DFT results

Calculations on Mo2MnCsO8 (C2/m, no. 12) with r²SCAN+U yield an energy above the ground-state hull of 4 meV/atom and a mass density of 3.68 g/cm3.
With r2SCAN, we obtain for a statistically disordered mixed crystal of MoIr0.233Rh0.767 (Pmma, no. 51) an E_f of -0.23 eV per atom.
With PBEsol+DMFT, we obtain for WRuO4 (Cmmm, no. 65) a largest lasting magnetic moment of any d shell in the paramagnetic regime of 0.284 Bohr magnetons, a maximum instantaneous local moment of a d shell of 1.341 Bohr magnetons and a quasiparticle mass renormalization of 1.346.
Calculations on C11H14ClN3O2S (P-1, no. 2) with r²SCAN+rVV10 shifted to the HSE06 gap yield a direct-transition absorption onset at α = 1 × 10⁴ cm⁻¹ of 4.39 eV, a calculated onset energy in excess of the band gap Eg of 0.07 eV, a direct-transition absorption onset at α = 10 × 10⁴ cm⁻¹ of 4.43 eV, an absorption coefficient at 589 nm from direct transitions of 0.00 per μm and a photovoltaic efficiency limit of a 0.5 μm film from direct optical transitions of 0.0 %.
With r2SCAN, we obtain for Ta2Zn4O9 (P-3c1, no. 165) a zinc phonon band centre of 167 cm^-1, a tantalum phonon band centre of 178 cm^-1 and an oxygen phonon band centre of 442 cm^-1.
With r²SCAN+rVV10, we obtain for L12 ThRh3(100) deposited on B2 TlCl(110) (remark: this method failed a lab check: work of separation) an interface separation energy of 1.17 J/m².
With GLLB-SC, we obtain for Sc2O3 (C2/m) (+2.4% shear strain between [001] and [010]) a calculated min. direct gap of 6.974 eV. In experiments on unstrained Sc2O3 (Ia-3), the optical gap is 5.65 eV (polycrystal, Tauc analysis of the UV absorption edge).
With r2SCAN, we obtain for Tl3PO4 (P63) (at 300 K) a ρc_v of 1.62 MJ/(m³ K).
Calculations on R-Nb2O5 with the study of doping limits (r²SCAN, against HSE06's band edges) yield a p-type doping limit relative to the valence band maximum of 1.64 eV.
With r2SCAN, we obtain for V4MnRu3 (P4/mmm) a Curie–Weiss θ of -2580 K and a magnon bandwidth W of 749 meV.
Calculations on Au4BrCl3 (Cmm2, no. 35) with r²SCAN+rVV10 yield a b-axis hole mass mh,b of 0.54 m₀, a hole mass along the a-axis of 0.56 m₀ and a c-axis hole effective mass of 13 m₀.
With r²SCAN+rVV10, we obtain for AuBa2 (P-3m1, no. 164) a 5p orbital population per Ba atom (occupied states) of 6.0, a barium 5p band centre (filled states only, Fermi level at zero) of -14.58 eV, a 5d orbital population per Au atom (occupied states) of 9.8 and a gold 5d band centre (filled states only, Fermi level at zero) of -4.98 eV.